{"formula": "Ga2NiEr", "sg": "Cmcm", "xc": "DFT (r2SCAN)", "position of the reflectivity dip [nm]": 390, "minimum reflectance of the dip [%]": 43}
{"formula": "Ba2Sc2B4O11", "sg": "C2/c", "case": "missing Ba atom", "xc": "DD-RSH-CAM", "(-/0) CTL above the VBM [eV]": 1.66, "(-/0) CTL below the CBM [eV]": 5.99, "(2-/-) CTL above the VBM [eV]": 2.41, "(2-/-) CTL below the CBM [eV]": 5.24}
{"formula": "IrCr3Zr2", "sg": "R-3m", "case": "on the lattice of Zr2V3Ir", "xc": "DFT (PBEsol)", "calculated band-gap energy [eV]": 0.00}
{"formula": "ScBa3P3", "sg": "P21/c", "xc": "r2SCAN+rVV10 shifted to the HSE06 gap", "long-wavelength refractive index": 2.67, "optical dielectric constant": 7.12, "n(589 nm)": 3.46, "double refraction at long wavelengths": 0.094, "birefringence at 589 nm": 0.547, "threshold energy for direct absorption of 1 per micrometer [eV]": 2.07}
{"formula": "amorphous Hf58Sr42 oxide", "xc": "r2SCAN+rVV10", "remark": "a learned potential made the glass", "electronic contribution to the dielectric constant": 3.68, "total static dielectric constant": 15.2}
{"formula": "GaCrO3", "sg": "C2/c", "xc": "r2SCAN+U", "antiferromagnetic-to-paramagnetic transition temperature [K]": 26, "mean-field critical temperature [K]": 63, "asymptotic Curie temperature [K]": -6.9, "magnon bandwidth W [meV]": 14, "fastest spin-wave speed [km/s]": 2.0, "lowest magnon velocity [km/s]": 0.51}
{"formula": "CsCuZrS3", "sg": "Cmcm", "xc": "revPBE", "calculated band-gap energy [eV]": 0.71, "observed": "band gap = 1.42 eV (diffuse reflectance)"}
{"formula": "Ta3Zn2N", "sg": "P4132", "xc": "DFT (PBEsol)", "K_0 [GPa]": 225}
{"formula": "(101) Mn2MgNa2P2F2 surface", "sg": "I4/mmm", "xc": "DFT (r2SCAN)", "remark": "may be polar", "surface energy γ [J/m²]": 1.11}
{"formula": "Ga4RuSr", "sg": "Pmma", "xc": "DFT (r2SCAN)", "reflectivity at 450 nm [%]": 52, "reflectivity at 550 nm [%]": 52, "reflectivity at 633 nm [%]": 49, "reflectivity at 650 nm [%]": 48}
{"formula": "RbMnC2O6", "sg": "P-1", "xc": "r2SCAN+U", "average QTAIM atomic volume of Rb [Å³]": 25.9, "average QTAIM atomic volume of Mn [Å³]": 8.1, "average QTAIM atomic volume of C [Å³]": 3.2, "average QTAIM atomic volume of O [Å³]": 14.6}
{"formula": "Cs2Na3H5", "sg": "C2/m", "xc": "DFT (r2SCAN)", "Cs 5p orbital occupancy per atom": 6.0, "centre of gravity of the occupied Cs 5p states with respect to the top of the valence band [eV]": -8.01, "H 1s orbital occupancy per atom": 1.6, "centre of gravity of the occupied H 1s states with respect to the top of the valence band [eV]": -0.63}
{"formula": "HfSnO3", "sg": "P21/m", "xc": "DFT (PBEsol)", "hole eff. mass (directional harmonic avg.) [m_e]": 1.000, "VRH shear modulus G [GPa]": 56.75, "Young's modulus E in the Hill approximation [GPa]": 141.7, "Poisson's ratio (Voigt–Reuss–Hill average)": 0.248, "polycrystalline longitudinal sound velocity [km/s]": 4.568}
{"formula": "SmLa2K3S6", "sg": "C2/m", "xc": "r2SCAN+rVV10", "remark": "4f levels left out", "convex hull distance ΔE_hull [meV atom⁻¹]": 2, "mass density [g/cm^3]": 3.65}
{"formula": "TaRuCoGa", "sg": "P-43m", "xc": "AM05", "magnetization M [μ_B/atom]": 0.13}
{"formula": "PtCuPS2", "sg": "Cmc21", "case": "p-type carriers", "xc": "r2SCAN+SOC", "remark": "The undoped crystal's own electrons and holes change the coefficient by 10 μV/K or more up to 10¹⁹ per cm³ at 300 K, up to 10¹⁹ at 600 K and up to 10²⁰ at 900 K, and the second set's often at heavier doping and lower temperature too. Those values, of which some even have their sign reversed, hang on the gap, and on giving electrons and holes the same relaxation time. r2SCAN usually makes a gap too narrow. HSE06 gives these bands a gap of 0.71 eV", "S (600 K, doping 1e+18 cm⁻³) [μV/K]": -17, "S (600 K, doping 1e+19 cm⁻³) [μV/K]": 51, "S (600 K, doping 1e+20 cm⁻³) [μV/K]": 129, "S (600 K, doping 1e+21 cm⁻³) [μV/K]": 62}
{"formula": "Mg5P3I", "sg": "Pmma", "xc": "hybrid DFT (HSE06)", "calculated band-gap energy [eV]": 2.25}
{"formula": "(10-10) Al5Ba4 surface", "sg": "P63/mmc", "case": "outermost layer Al, subsurface a half-occupied layer of Ba and Ba2Al2", "xc": "DFT (r2SCAN)", "work function Φ [eV]": 2.16}
{"formula": "orthorhombic lanthanum gallium oxide", "sg": "Pnma", "case": "ion: Cu, by: interstitial, directions: 1", "xc": "HSE06 (on a learned potential's structures, which DFT didn't relax again where its forces were small, with any size correction from that potential's own relaxations, and in HSE06's lattice)", "remark": "here with no correction for the supercell's size", "copper interstitial migration energy along the most favorable pathway (HSE06) [eV]": 0.447}
{"formula": "Ba2SrYO4", "sg": "P2/m", "xc": "DFT (r2SCAN)", "remark": "metallic, and in good metals electrons carry most of the heat", "B/G": 1.77, "longitudinal speed of sound [km/s]": 5.34, "transverse sound velocity [km/s]": 3.03, "average sound velocity [km/s]": 3.37, "Debye temperature T_D [K]": 384, "lower limit of lattice thermal conductivity [W/mK]": 0.93}
{"formula": "MoY2O5", "sg": "Pnma", "xc": "r2SCAN+U shifted to the HSE06 gap", "n (E ∥ a, λ = 589 nm)": 2.28, "RI at 589 nm (along b)": 2.34, "index of refraction for c-polarized light (589 nm)": 2.31}
{"formula": "Al4Ru3Co", "sg": "I4/mmm", "xc": "DFT (r2SCAN)", "electric field gradient (EFG) V_zz at aluminum nuclei [×10²¹ V/m²]": -0.44, "Al quadrupolar asymmetry parameter η_Q": 0.98, "Al quadrupolar coupling constant C_Q (absolute value) [MHz]": 1.55, "highest NQR transition frequency for Al [MHz]": 0.413}
{"formula": "Pd4NiLa2Sb3", "sg": "P-4m2", "xc": "DFT (r2SCAN)", "Ni quadrupolar coupling constant C_Q (absolute value) [MHz]": 9.93, "highest NQR transition frequency for Ni [MHz]": 4.96}
{"formula": "Al2Fe6N", "sg": "P4/mmm", "xc": "DFT (PBEsol)", "formation enthalpy [eV atom⁻¹]": -0.30}
{"formula": "Cs2SbHCl6", "sg": "Cm", "xc": "r2SCAN+rVV10 shifted to the HSE06 gap", "long-wavelength refractive index": 1.85, "optical dielectric constant": 3.43, "n(589 nm)": 1.90, "double refraction at long wavelengths": 0.119, "birefringence at 589 nm": 0.135, "Abbe's number": 22}
{"formula": "(105) Gd2Ba3O7 surface", "sg": "I4/mmm", "case": "outermost layer Ba, subsurface 5 O", "xc": "DFT (r2SCAN)", "work function Φ [eV]": 3.71}
{"formula": "Pb2CSn", "sg": "Ama2", "case": "+1.5% biaxial strain in the (001) plane", "xc": "rev-vdW-DF2", "calculated band-gap energy [eV]": 0.00}
{"formula": "Al3In3As5Sb", "sg": "P3m1", "xc": "MS-B86bl", "reflectance (589 nm) [%]": 37.12, "n(589 nm)": 4.027, "extinction coefficient κ (λ = 589 nm)": 0.590, "n(193 nm)": 1.071, "extinction coefficient κ (λ = 193 nm)": 2.396}
{"formula": "SnMg6O8", "sg": "Fm-3m", "case": "p-type carriers", "xc": "r2SCAN+SOC", "maximum PF/τ at 300 K [×10¹⁰ W/(m K² s)]": 29, "maximum PF/τ at 600 K [×10¹⁰ W/(m K² s)]": 37, "maximum PF/τ at 900 K [×10¹⁰ W/(m K² s)]": 40}
{"formula": "Mg3ZnO4", "sg": "R-3m", "case": "-0.8% uniaxial strain along [1-100]", "xc": "HSE06+BSE", "E_b^exc of the direct-exciton ground state [eV]": 0.581, "refractive index n at 589 nm with electron-hole interaction": 1.897}
{"formula": "Ir2Mg2Si", "sg": "P4/mbm", "case": "193Ir Mössbauer spectroscopy", "xc": "DFT (r2SCAN)", "Ir isomer shift δ (vs. Ir metal) [mm/s]": 0.14}
{"formula": "tungsten diarsenide (WAs2)", "sg": "C2/m", "case": "Ir atom occupying a W lattice site, 1 in 12", "xc": "r2SCAN+SOC", "DOS within ~0.4 eV of E_F [states/eV per atom]": 0.351}